DFT results

1. BiCr2IrO8 (Cmmm): r2SCAN+U average volume per atom 11.0 Å³/atom
2. NbMoMn3P5 (R3m): r2SCAN+rVV10 average volume per atom 14.3 Å³/atom
3. Ga2Al2N3As (P3m1), external pressure of 5 GPa: HSE06 average volume per atom 12.8 Å³/atom
4. MgAg3Al3 (R-3): r2SCAN average volume per atom 18.9 Å³/atom
5. RuC2 (Immm): MACE-MPA-0 (machine-learned potential) average volume per atom 9.5 Å³/atom
6. AuIn2 (P4/mmm): AM05 average volume per atom 22.6 Å³/atom; vs observed: AuIn2 (Fm-3m): volume = 22.91 Å³/atom (diffraction)
7. MgAl2S4 (Pnma): r2SCAN+rVV10 average volume per atom 19.0 Å³/atom; vs observed: volume = 19.10 Å³/atom (diffraction)
8. RhSb (Pnma), no spin: r2SCAN+rVV10 average volume per atom 18.9 Å³/atom; vs observed: RhSb (Pnma): volume = 18.26 Å³/atom (diffraction)
9. LaTa2NbN6 (P2_1/c): r2SCAN average volume per atom 13.1 Å³/atom
10. W3MoS2Se6 (P3m1): rVV10 average volume per atom 20.6 Å³/atom
11. BaW2O6(SeO3) (P2_1): r2SCAN average volume per atom 14.2 Å³/atom
12. BaHoAgSe2S (Cmcm): r2SCAN+rVV10 average volume per atom 25.3 Å³/atom
13. Ca2Rh4SnGe3 (P-4m2): r2SCAN average volume per atom 18.6 Å³/atom
14. Mg7Sn (P-6m2): r2SCAN average volume per atom 22.5 Å³/atom
15. CsCl-type TlBr (Pm-3m): HSE06 average volume per atom 32.8 Å³/atom; vs observed: volume = 31.52 Å³/atom (diffraction)
16. Au2GeSe2Te (Imm2): LDA average volume per atom 25.8 Å³/atom
17. ordered VTe1.75Se0.25 (P3m1): HSE06+D3(BJ) average volume per atom 23.0 Å³/atom
18. clinosafflorite (CoAs2), spin-restricted: r2SCAN+rVV10 average volume per atom 15.2 Å³/atom; vs observed: CoAs2 (P21/c): volume = 15.42 Å³/atom (diffraction)
19. alpha-CdSO4: PBEsol average volume per atom 12.3 Å³/atom; vs observed: volume = 12.12 Å³/atom (diffraction)
20. Li2CdGeS4 (Pmn21): r2SCAN average volume per atom 21.3 Å³/atom; vs observed: volume = 21.10 Å³/atom (296 K, diffraction)
21. RbAu(SeO4)2 (C2/m): r2SCAN average volume per atom 15.8 Å³/atom; vs observed: volume = 15.55 Å³/atom (diffraction)
22. Ni3S (Cmcm), +1.5% equibiaxial strain in (001): PET-OMat-S (machine-learned potential) average volume per atom 11.9 Å³/atom
23. ZrSi3CGe3 (R3m): HSE12s+SOC average volume per atom 19.8 Å³/atom
24. HfMgB4 (P6/mmm), 1/1 SL: r2SCAN average volume per atom 9.8 Å³/atom
25. MgZn3STe3 (Amm2), uniaxially strained by -1% along [100]: PET-OMat-S (machine-learned potential) average volume per atom 28.2 Å³/atom
26. SrZrAsN (P4/nmm): r2SCAN average volume per atom 22.6 Å³/atom
27. La8CoIrPt2 (P2/m): r2SCAN average volume per atom 32.5 Å³/atom
28. NiTiO3 (R32), R32 chemical order, 88% hetero-pairs: PBEsol (remark: not the ground state) average volume per atom 9.8 Å³/atom; vs observed: NiTiO3 (R-3): volume = 10.11 Å³/atom (diffraction)
29. Si-III: HSE06 average volume per atom 18.1 Å³/atom; vs observed: volume = 18.26 Å³/atom (diffraction)
30. CeRh3 (Pm-3m): r2SCAN average volume per atom 16.4 Å³/atom; vs observed: volume = 16.28 Å³/atom (diffraction)
31. RhSe (Cmcm): r2SCAN+rVV10 average volume per atom 21.2 Å³/atom; vs observed: RhSe (P63/mmc): volume = 15.95 Å³/atom (diffraction)
32. CdZn3S3Te (Cm): OFR2 average volume per atom 22.6 Å³/atom